DFT results

When wurtzite CdTe [P63mc] is calculated with HSE06 with spin-orbit coupling, the Eg (HSE06+SOC) is 1.31 eV, the VBM spin splitting (HSE06) is 0.000 meV, the Rashba parameter at the valence band maximum (HSE06) is 0.00 eV Å, the HSE06 spin splitting at the conduction band minimum is 0.000 meV, the HSE06 Rashba coefficient αR at the CBM is 0.11 eV Å and the fraction of the CBM spin texture along a single axis (HSE06) is 50 %. Experiment gives CdTe (P63mc) a band gap of 1.47 eV (film, UV-Vis absorption). We ran HSE06 with spin-orbit coupling on Ga₂H₄N₂Te₁₁ [No. 1] and found that its Eg (HSE06+SOC) is 1.05 eV, its VBM spin splitting (HSE06) is 106 meV, its HSE06 spin splitting at the conduction band minimum is 129 meV, its HSE06 VBM valley splitting is 106 meV and its HSE06 lowest direct band gap minus fundamental band gap, both including spin–orbit coupling is 0.28 eV. We ran HSE06 with spin-orbit coupling on BrCl₂IZr₂ [No. 2] and found that its Eg (HSE06+SOC) is 0.70 eV, its VBM spin splitting (HSE06) is 0.000 meV, its Rashba parameter at the valence band maximum (HSE06) is 0.00 eV Å, its HSE06 spin splitting at the conduction band minimum is 0.000 meV, its HSE06 Rashba coefficient αR at the CBM is 0.00 eV Å and its HSE06 VBM valley splitting is 0.000 meV. When Br₃CdCs₂I [No. 11] is calculated with HSE06 with spin-orbit coupling, the Eg (HSE06+SOC) is 4.16 eV, the VBM spin splitting (HSE06) is 0.000 meV, the Rashba parameter at the valence band maximum (HSE06) is 0.00 eV Å, the HSE06 spin splitting at the conduction band minimum is 0.000 meV, the HSE06 Rashba coefficient αR at the CBM is 0.00 eV Å and the HSE06 VBM valley splitting is 0.000 meV. We ran HSE06 with spin-orbit coupling on Br₁₄Pb₅Sr₃Te [No. 44] and found that its Eg (HSE06+SOC) is 1.92 eV, its VBM spin splitting (HSE06) is 238 meV, its Rashba parameter at the valence band maximum (HSE06) is 1.40 eV Å, its uniaxial share of the spin texture around the valence band maximum, calculated with HSE06 is 100 %, its HSE06 overall share of valence-band-edge spins along a single axis is 100 % and its HSE06 spin splitting at the conduction band minimum is 41 meV. We ran HSE06 with spin-orbit coupling on Ba₅F₆Sb₂Te₅ [No. 8] and found that its Eg (HSE06+SOC) is 0.35 eV, its VBM spin splitting (HSE06) is 0.000 meV, its Rashba parameter at the valence band maximum (HSE06) is 0.00 eV Å, its HSE06 spin splitting at the conduction band minimum is 163 meV, its fraction of the CBM spin texture along a single axis (HSE06) is 100 % and its overall single-axis fraction of the CBM spin texture (HSE06) is 100 %. We ran HSE06 with spin-orbit coupling on K3LuBr6 [R-3c] and found that its Eg (HSE06+SOC) is 5.76 eV, its VBM spin splitting (HSE06) is 0.000 meV, its Rashba parameter at the valence band maximum (HSE06) is 0.00 eV Å, its HSE06 spin splitting at the conduction band minimum is 0.000 meV, its HSE06 Rashba coefficient αR at the CBM is 0.00 eV Å and its HSE06 VBM valley splitting is 0.000 meV. We ran HSE06 with spin-orbit coupling on BaO₈PbW₂ [No. 82] and found that its Eg (HSE06+SOC) is 4.57 eV, its VBM spin splitting (HSE06) is 54 meV, its HSE06 spin splitting at the conduction band minimum is 148 meV, its HSE06 VBM valley splitting is 54 meV and its HSE06 lowest direct band gap minus fundamental band gap, both including spin–orbit coupling is 0.32 eV. When Ba4Ac2GeTe5 [P-3m1] is calculated with HSE06 with spin-orbit coupling, the Eg (HSE06+SOC) is 0.57 eV, the VBM spin splitting (HSE06) is 0.000 meV, the Rashba parameter at the valence band maximum (HSE06) is 0.00 eV Å, the HSE06 spin splitting at the conduction band minimum is 0.000 meV, the HSE06 Rashba coefficient αR at the CBM is 0.00 eV Å and the HSE06 VBM valley splitting is 0.000 meV. When IInTe [No. 36] is calculated with HSE06 with spin-orbit coupling, the Eg (HSE06+SOC) is 1.86 eV, the VBM spin splitting (HSE06) is 44 meV, the Rashba parameter at the valence band maximum (HSE06) is 0.85 eV Å, the uniaxial share of the spin texture around the valence band maximum, calculated with HSE06 is 100 %, the HSE06 overall share of valence-band-edge spins along a single axis is 100 % and the HSE06 spin splitting at the conduction band minimum is 15 meV. We ran HSE06 with spin-orbit coupling on BiCaCs [No. 129] and found that its Eg (HSE06+SOC) is 1.23 eV, its VBM spin splitting (HSE06) is 0.000 meV, its Rashba parameter at the valence band maximum (HSE06) is 0.00 eV Å, its HSE06 spin splitting at the conduction band minimum is 0.000 meV, its HSE06 Rashba coefficient αR at the CBM is 0.00 eV Å and its HSE06 VBM valley splitting is 0.000 meV. We ran HSE06 with spin-orbit coupling on AgHg4Te4I [Cm] and found that its Eg (HSE06+SOC) is 0.59 eV, its spin-orbit split-off energy ΔSO (HSE06) is 0.575 eV, its VBM spin splitting (HSE06) is 212 meV, its Rashba parameter at the valence band maximum (HSE06) is 1.43 eV Å, its uniaxial share of the spin texture around the valence band maximum, calculated with HSE06 is 94 % and its HSE06 overall share of valence-band-edge spins along a single axis is 90 %.